Pd4AsN7 in No. 146; PET-MAD-S 1.6 (machine-learned potential); shear modulus (Hill average) 18.33 GPa; Young's modulus (Hill average) 51.60 GPa; highest zone-centre vibration of the computed cell 1563 cm⁻¹; energy of mixing from PdN2 and PdAs2 in the Pa-3 structure 86.98 meV/atom; Poisson's ratio (Hill average) 0.408; longitudinal speed of sound in a polycrystal 4.137 km/s
Fe4Nb2O9 in No. 9; r2SCAN+U; bulk modulus 165 GPa [expt.: Fe4Nb2O9 (trigonal, corundum-derived, P-3c1): bulk modulus 155 GPa (powder, 300 K, high-pressure XRD equation of state)]
HgWO3F2 in No. 11; r²SCAN; volume 15.3 Å³ per atom
Ta3Ir4In2Sb3(221) surface in No. 215; r2SCAN+rVV10 (remark: may be polar); surface energy 2.04 J/m²
Cd4Zn2Se5Te in No. 156; r²SCAN; computed band gap 0.32 eV
cubic gallium antimonide, Si–vacancy defect pair (Si_Sb–V_Sb); r²SCAN (remark: Si_Sb–v_Sb(-2) can rearrange into a lower defect; the host may rearrange around Si_Sb–v_Sb(-2); Si_Sb–v_Sb can rearrange into a lower defect; v_Sb(-1) can rearrange into a lower defect; v_Sb can rearrange into a lower defect); binding energy (positive if they attract) (Si_Sb(-1) + v_Sb(-1) → Si_Sb–v_Sb(-2)) -0.04 eV
bixbyite In2O3 in Ia-3, Mg on In's site, site 24d at 0.28 0 0.25, in the growth that favours it most; r2SCAN with HSE06 band edges; formation energy with Fermi level in mid gap 1.62 eV
VWSi2C4 in No. 156; PET-OMAD-S (machine-learned potential); bulk modulus 219 GPa
Y2CoPdC in No. 12; OFR2; density of states within about 0.4 eV of the Fermi level 0.494 states/eV per atom
Cu3P11 in Cm; r²SCAN; shear modulus 54.6 GPa; Young's modulus 131 GPa; Poisson ratio 0.20; density 3.50 g/cm³; hydrostatic bulk modulus 72.6 GPa; universal anisotropy index 0.31
Nb2C (diniobium carbide) in No. 164; GGA-PBEsol; density 7.93 g/cm³; energy above competing phases 17 meV/atom; states at Fermi level 0.44 per eV per atom [expt.: density 7.86 g/cm³ (Mo2C type, pycnometer)]
AgNiCo3O8 in No. 12; r2SCAN+U; field gradient Vzz (Ag) -2.71 ×10²¹ V/m²; field gradient's asymmetry (Ag) 0.80; field gradient Vzz (Ni) 1.01 ×10²¹ V/m²; field gradient's asymmetry (Ni) 0.15; quadrupole coupling size (Ni) 3.94 MHz; highest NQR line (Ni) 1.98 MHz
RhSbS3 in No. 62, at 300 K; r²SCAN; median speed (heat carriers along the best direction) 2.0 km/s; median lifetime (heat carriers along the best direction) 11 ps
In2STe2 in No. 44; GGA-PBEsol; volume 32.1 Å³ per atom
CoNi4 in No. 139; r²SCAN; magnetisation μ0M in r2SCAN 1.03 T; self-consistent bound on the energy product in r2SCAN 210 kJ/m³
FeH2I5 in P21/m; r2SCAN+U+rVV10; largest spin moment within a sphere 3.78 μB